Simulation summary

MnN [Pmmn] by DFT-r2SCAN => bulk modulus 96 GPa; vs expt.: MnN (I4/mmm): bulk modulus 173 GPa (powder, X-ray diffraction in a diamond anvil cell)
Ga2Al2N3P [Cmm2] by DFT-PBEsol => bulk modulus 151 GPa